| Formula | Symmetry | System | Theory | Remark | Computed bandgap energy [eV] | measured |
|---|---|---|---|---|---|---|
| Cs$_3$SO$_4$F | #215 | - | HSE06 | - | 6.16 | - |
| PtTa2Te6 | C2/m | at 2 GPa | r²SCAN+D3(BJ) | - | 0.00 | - |
| SrZn$_2$P$_2$ (strontium zinc phosphide) | #139 | - | HSE06 | - | 0.93 | SrZn2P2 (P-3m1): band gap 1.7 eV (powder, diffuse reflectance) |
| CsVO$_2$ (cesium vanadium oxide) | #122 | - | r²SCAN+U | - | 1.46 | - |
| calcium hydride fluoride | #216 | - | HSE06 | - | 6.18 | - |
| TlSb(AsO$_4$)$_2$ | #147 | - | HSE06 | - | 3.56 | - |
| Li$_7$SbO$_6$ | #1 | - | HSE06 | - | 5.63 | - |
| Ho$_2$Zn(SO$_4$)$_2$(TeO$_3$)$_2$ | #2 | - | HSE06 | 4f levels left out | 5.83 | - |